Simulation summary

| formula | space group | system | experiment | functional | remark | result |
|---|---|---|---|---|---|---|
| Cs2TaSI5 | I4mm | - | - | r2SCAN+SOC | - | spin splitting of the valence band 0.00 meV; conduction-band spin splitting 0.00 meV; conduction band spin splitting parameter α_c 0.06 eV Å |
| cubic AuIrTi6 | Pm-3 | - | - | r2SCAN | - | bare conduction-electron plasma energy E_p 3.06 eV; lowest plasmon excitation energy 14.09 eV; plasmonic quality factor −ε_1/ε_2 at 633 nm 0.41; percentage of solar radiation absorbed by an opaque slab 38 %; T_lum (film thickness 10 nm) 23 %; mean imaginary dielectric constant ε₂ due to interband transitions at wavelengths of 800 to 2500 nm 53 |
| AgCu9 | Cmmm | neutral C interstitial, 50-atom cell, Cu-rich | - | MACE-MPA-0 (machine-learned potential) | - | E_form 2.28 eV |
| cubic N2Te | Fd-3m | - | - | PET-OMAD-S (machine-learned potential) | - | softest optical mode frequency at q = 0 (negative if unstable) -266.3 cm^-1 |
| monoclinic MgPb4SeTe4 | C2/m | - | - | HSE06 | - | E_form -0.59 eV atom⁻¹ |
| CI2Se4 | Pna21 | - | - | HSE06+D3 | - | atomic volume 31.9 Å^3/atom |
| tetragonal C20H8O6 | I41md | - | - | r2SCAN+rVV10 | - | ΔE_hull 374 meV atom⁻¹; atomisation energy per atom 5.71 eV atom⁻¹; ρ_calc 1.61 g/cm3 |
| trigonal Cu8YZn3 | P3m1 | - | - | r2SCAN | - | PDOS(E_F) of yttrium 4d orbitals per eV per atom of Y 0.98; PDOS(E_F) of copper 3d orbitals per eV per atom of Cu 0.096; PDOS(E_F) of zinc 3d orbitals per eV per atom of Zn 0.008 |
| amorphous As38Si11Se51 | - | - | - | a learned potential | - | volumetric mass density 3.872 g/cm3; number of atoms per unit volume 32.459 atoms/nm³; average coordination number 2.609 |
| NbAs(101)/GaSb(110) interface | - | - | - | r2SCAN+rVV10 | this method failed a lab check: work of separation | work of separation (WoS) 1.63 J/m² |
| Rb2Ba6Sb5HO | I4/mcm | - | - | r2SCAN | - | ρ_calc 4.82 g/cm3; formation energy ΔE_cp relative to the most competing phases 14 meV atom⁻¹; atomisation energy per atom 3.40 eV atom⁻¹ |
| orthorhombic InLa6Si2 | Immm | - | - | r2SCAN | - | PDOS(E_F) of lanthanum 5d orbitals per eV per atom of La 0.92; PDOS(E_F) of lanthanum 4f orbitals per eV per atom of La 0.074; PDOS(E_F) of indium 5s orbitals per eV per atom of In 0.022; PDOS(E_F) of indium 5p orbitals per eV per atom of In 0.24; PDOS(E_F) of silicon 3p orbitals per eV per atom of Si 0.15 |
| tetragonal AsIn2P | P-4m2 | hole carriers | - | r2SCAN+SOC | The undoped crystal's own electrons and holes change the coefficient by 10 μV/K or more up to 10¹⁸ per cm³ at 600 K and up to 10¹⁹ at 900 K, and the second set's often at heavier doping and lower temperature too. Those values hang on the gap, and on giving electrons and holes the same relaxation time. r2SCAN usually makes a gap too narrow. HSE06 gives these bands a gap of 0.81 eV | Seebeck coefficient at 300 K and a carrier concentration of 1e+18 cm⁻³ 462 μV/K; Seebeck coefficient at 300 K and a carrier concentration of 1e+19 cm⁻³ 271 μV/K; Seebeck coefficient at 300 K and a carrier concentration of 1e+20 cm⁻³ 119 μV/K; Seebeck coefficient at 300 K and a carrier concentration of 1e+21 cm⁻³ 44 μV/K |
| triclinic Er5O12V2 | P-1 | - | - | r2SCAN+U | - | max. spin moment in a sphere (excl. 4f moments) 0.40 μB |
| cubic Ni21P6Sb2 | Fm-3m | - | - | r2SCAN | - | E_form -0.38 eV atom⁻¹ |
| orthorhombic Fe3Pt3Rh2 | Immm | - | - | r2SCAN | - | (ρλ)_max (worst transport axis) 17.4 ×10⁻¹⁶ Ω m²; spin polarisation of the current 23 % |
| tetragonal AgFSeSr | P4/nmm | - | - | GW (G0W0@r2SCAN) | - | computed band gap E_g 2.42 eV |
| monoclinic PuSSe | P21/c | - | - | r2SCAN | - | mean Bader charge on plutonium atoms 1.77 e; mean Bader charge on selenium atoms -0.53 e; mean Bader charge on sulfur atoms -1.24 e |
| tetragonal Eu2GeMoO8 | I-4 | - | - | r2SCAN | - | Eu 5d PDOS per atom integrated over occupied states 1.1; europium 5d band centre (filled states only, valence band top at zero) -3.23 eV; Eu 4f PDOS per atom integrated over occupied states 6.2; europium 4f band centre (filled states only, valence band top at zero) -1.00 eV; Ge 4s PDOS per atom integrated over occupied states 0.6; germanium 4s band centre (filled states only, valence band top at zero) -6.45 eV |
| orthorhombic C8H18BrLiN2O4 | Fdd2 | - | - | r2SCAN+rVV10 | - | E_form -0.50 eV atom⁻¹ |
| Ru on top of AlSb(110) | - | - | - | r2SCAN | - | areal energy density of the interface 0.89 J/m² |
| CsNpTe2Cl | P21/m | - | - | r2SCAN+rVV10 shifted to the HSE06 gap | - | computed optical absorption onset relative to E_g 0.07 eV; energy at which direct absorption first reaches 10 per micrometre 1.72 eV; direct absorption coefficient at 589 nm 15 per μm; ideal solar cell efficiency for a 0.5 μm thick absorber with direct absorption only 29.8 % |
| rhombohedral AgF3Zn | R-3 | - | AgF3Zn (Pm-3m): volume 11.77 Å³/atom (diffraction) | r2SCAN | - | atomic volume 13.8 Å^3/atom |
| tetragonal CaIrSn | P4/nmm | - | - | PBEsol | - | softest optical mode frequency at q = 0 (negative if unstable) 84.95 cm^-1 |
| pyrochlore In2Mn2O7 | - | - | - | Boltzmann equation in r2SCAN | without scattering by spins | κ_L anisotropy (max/min) at 300 K from the r²SCAN phonon BTE 1.00; worst-direction phonon thermal conductivity k_ph at 300 K (Boltzmann transport, r2SCAN) 3.14 W/m·K; average lattice thermal conductivity at 300 K (r2SCAN) 3.14 W/m·K |
| C12H20N2O2 | C2/c | - | - | r2SCAN+rVV10 | - | computed band gap E_g 1.92 eV |
| WC | P4/nmm | - | WC (simple hexagonal metal sublattice, P-6m2): formation enthalpy -41 kJ/mol, or -0.21 eV/atom (298 K) | RPA@r2SCAN | - | E_form 0.22 eV atom⁻¹ |
| triclinic Al3LiN4Sr | P-1 | - | - | RPBE | - | E_form -0.99 eV atom⁻¹ |
| cubic Cr2GeS4 | Fd-3m | (110) surface plane, outermost layer CrGeS2, subsurface S and, on the other side, outermost layer S, subsurface Cr | - | r2SCAN | - | average surface energy 0.60 J/m²; average tensile surface stress (τ_11 + τ_22)/2 0.5 N/m |
| tetragonal BiGa2Sn2 | P4/mbm | - | - | r2SCAN+rVV10 | - | interband part of Im ε(ω) at a photon energy of 3 eV 9.5; interband part of Im ε(ω) at a photon energy of 5 eV 2.1 |
| trigonal N3Sc2Y | P-3m1 | S_{N}, site 1b at 0 0 0.5 | - | HSE06 | - | donor level (+/0) above E_v 0.91 eV; donor level (+/0) below E_c 0.00 eV |
| monoclinic InLa6Rh2 | C2/m | - | - | r2SCAN | - | E_form -0.53 eV atom⁻¹ |